Simulation summary

Q: What does r²SCAN+SOC give for electrons in Sr2ZnMoO6 (Fm-3m)?
A: The (S²σ/τ)_max at room temperature is 21 ×10¹⁰ W/(m K² s), the (S²σ/τ)_max at T = 600 K is 42 ×10¹⁰ W/(m K² s) and the (S²σ/τ)_max at T = 900 K is 49 ×10¹⁰ W/(m K² s).

Task: estimate the HSE06 with spin-orbit coupling where it matters, averaged at 300 K result for alpha-PbO.
Answer: average effective mass of holes with the HSE06 hybrid functional 1.68 m_0

Q: What does MACE-MPA-0 (machine-learned potential) give for rhombohedral PtHgF6 (R-3, No. 148)?
A: The lowest optical-branch frequency at the BZ center (negative for an imaginary mode) is 85.80 1/cm.

Q: What does r2SCAN give for NiSi (Pmmn)?
A: The elastic constant C44 is 138 GPa, the elastic constant C55 is 128 GPa and the elastic constant C66 is 128 GPa.

Q: What does HSE06 give for the H(i)-H(i) associate in MgO?
A: The net magnetic moment of the defect with charge +2 is 0 Bohr magnetons, the net magnetic moment of the defect with charge 0 is 0 Bohr magnetons and the net magnetic moment of the defect with charge -2 is 0 Bohr magnetons.

Experimentally, SnSe2 (P-3m1) at ambient pressure has a volume of 25.74 Å³/atom (diffraction).
Task: estimate the vdW-DF3-opt1 result for rhombohedral SnSe2 (R-3m, No. 166) (at 1.5 gigapascals).
Answer: cell volume per atom 25.0 Å³/atom

Q: What does r2SCAN give for hexagonal PbPdYb (P-62m, No. 189)?
A: The Drude plasma frequency is 2.72 eV, the rms Fermi velocity ⟨v_F²⟩^(1/2) is 2.58 ×10⁵ m/s, the product of resistivity and mean free path is 19.8 ×10⁻¹⁶ Ω m², the minimum plasma frequency is 2.50 eV, the ħω_p (max) is 3.12 eV and the ρ × λ (best axis) is 17.3 ×10⁻¹⁶ Ω m².

Task: estimate the r²SCAN+U result for orthorhombic PdNiSrO4 (Imma, No. 74).
Answer: VB effective density of states at room temperature 3.2e+19 per cm³, valence-band separation Ev1 − Ev2 within the VBM spin channel 0.31 eV and ΔE to VB top of opposite spin 1.03 eV

Task: estimate the r²SCAN+SOC result for tetragonal GaFe6Si (P4/mmm, No. 123).
Answer: magnetization due to electron spin 1.80 T

Q: What does HSE06 give for monoclinic LiCm2RuO6 (P21/c, No. 14)?
A: The theoretical band gap Eg is 2.31 eV.

Task: estimate the derived from AMSET without the carriers' screening of phonons (r²SCAN's bands fitted to HSE06's, with spin-orbit coupling), and from the phonons' Boltzmann equation (r²SCAN) result for marcasite-type RuAs2.
Answer: maximum n-type thermoelectric figure of merit at 600 K (κL scaled from 300 K) 0.090

Task: estimate the r2SCAN result for the (111) surface of Ag3Sn (Fm-3m) (ending in Sn over Ag).
Answer: electron work function 4.56 eV

Q: What does r2SCAN give for Hf6FeSb2 (P-62m)?
A: The crystallographic density Dx is 12.29 g/cm^3, the cohesive energy is 5.77 eV/atom and the DOS at EF is 0.544 per eV per atom.

Task: estimate the MEAM (force field) result for L10 PtFe (P4/mmm, No. 123) (at 6 gigapascals) (remark: without LO-TO splitting).
Answer: ω_max(Γ) 239 1/cm

Q: What does r2SCAN give for orthorhombic Sn3GeO8 (Pmmm, No. 47) (-0.5% isotropic strain within the (010) plane)?
A: The theoretical band gap Eg is 1.63 eV.

Q: What does HSE06+SOC give for conduction-band electrons in delafossite CuYO2 (R-3m, No. 166)?
A: The S at carrier concentration 1e+18 cm⁻³ and T = 900 K is -701 uV/K, the S at carrier concentration 1e+19 cm⁻³ and T = 900 K is -503 uV/K, the S at carrier concentration 1e+20 cm⁻³ and T = 900 K is -308 uV/K and the S at carrier concentration 1e+21 cm⁻³ and T = 900 K is -136 uV/K.

Measurements on Ag3CuS2 (I41/amd) find a volume of 18.41 Å³/atom (diffraction).
Q: What does revPBE+D3 give for Ag3CuS2 (I41/amd)?
A: The cell volume per atom is 16.8 Å³/atom.

Task: estimate the PET-OMat-S (machine-learned potential) result for rhombohedral Ga3Al3PAs5 (R3, No. 146).
Answer: cell volume per atom 23.2 Å³/atom

Task: estimate the PBEsol result for a Zr(Nb) (q = 0) center (site 2 of 2) in monoclinic CrNb4ZrC6 (P2/m, No. 10) (24-atom supercell) (remark: not the ground state).
Answer: near-Fermi-level density of states (DOS, window half-width ≈ 0.4 eV) 0.401 states/eV per atom, spin polarization near the Fermi level 12.49 %, total magnetic moment per cell 3.255 Bohr magnetons and highest spin magnetic moment among all atomic sites 1.613 Bohr magnetons

Task: estimate the r2SCAN result for monoclinic CuGeSiP3 (Cm, No. 8) (300 K).
Answer: lattice thermal conductivity 28 W/m·K, κL (isotopically pure) 29 W/m·K, lattice thermal conductivity including grain-boundary scattering (100 nm grains) 9.4 W/m·K, lattice thermal diffusivity αL 15 mm²/s, isochoric volumetric heat capacity 1.91 MJ/(m³ K) and specific-heat-weighted anharmonic phonon linewidth in percent of frequency 0.76

Task: estimate the r²SCAN+rVV10 result for monoclinic SnHfS4 (C2/m, No. 12).
Answer: average volume of hafnium atoms by Bader partitioning 12.1 Å³, average volume of tin atoms by Bader partitioning 14.3 Å³ and average volume of sulfur atoms by Bader partitioning 27.8 Å³

Q: What does HSE06 give for Pt4Pd6LiCu (I4/mmm)?
A: The formation energy from the elements is -0.14 eV/atom.

Task: estimate the r²SCAN+U result for PrCu3Fe4O12 (Im-3).
Answer: maximum phonon frequency 631 1/cm, highest LO phonon frequency at Γ 598 1/cm, average phonon frequency 362 1/cm, Debye temperature from the first moment of the phonon density of states 694 K, maximum phonon gap 14 1/cm and vibrational energy at 0 K 67.3 meV atom⁻¹

Task: estimate the r2SCAN result for rhombohedral Mo2BaTl2O8 (R-3m, No. 166).
Answer: elastic constant C11 48.0 GPa, elastic constant C12 37.6 GPa, elastic constant C13 32.9 GPa, elastic constant C33 82.8 GPa, elastic constant C44 9.8 GPa and elastic constant C14 3.5 GPa

Q: What does r²SCAN+rVV10 give for monoclinic CuKCl4 (P21/c, No. 14)?
A: The hole effective mass at 2° from the c* axis is 6.5 m_0, the b-axis hole mass mh,b is 9.5 m_0 and the mh at 2° to [100] is 10 m_0.

Task: estimate the r2SCAN result for AgAuTa2S4 (P-3m1).
Answer: CIELAB lightness L* 70, CIELAB a* -6, CIE b* 17 and CIELAB chroma C* 18

Q: What does HSE06 give for monoclinic AlTlS2 (C2/c, No. 15)?
A: The theoretical band gap Eg is 2.52 eV.

Task: estimate the HSE06+SOC result for Hg0.6875Mg0.3125S/ZnS0.1875Se0.8125 on GaAs(001).
Answer: band offset CBM(ZnS0.1875Se0.8125) − CBM(Hg0.6875Mg0.3125S) 1.26 eV, band offset VBM(Hg0.6875Mg0.3125S) − VBM(ZnS0.1875Se0.8125) -0.153 eV, theoretical bandgap of Hg0.6875Mg0.3125S 1.29 eV and theoretical bandgap of ZnS0.1875Se0.8125 2.40 eV

Q: What does r²SCAN with HSE06 band edges give for amorphous HfO2 covered by MoPt (remark: a learned potential made the glass; doubtful)?
A: The φBp is 3.621 eV.

Q: What does r²SCAN+rVV10 give for monolayer BiOBr in contact with Ag(100)?
A: The unrelaxed work of separation W_sep is 0.427 J/m², the monolayer–substrate separation is 2.87 Å and the contact work function is 4.29 eV.

Task: estimate the HSE06 result for the Hf(Al)-Hf(Al) associate in theta-Al2O3 (remark: the host may rearrange around Hf_Al–Hf_Al(-2)).
Answer: E_bind (energy cost of separating the pair) for EF at the CBM 0.74 eV

Q: What does PBEsol+DMFT at 600 K with a fixed double counting give for tetragonal ZrCrCuSe4 (P4122, No. 91) (double counting: fixed, bands: pbesol, kelvin: 600)?
A: The magnetic-ion character at the poorer band edge in DMFT, set to 0 if gapless or if a wide band determines the gap is 8 %.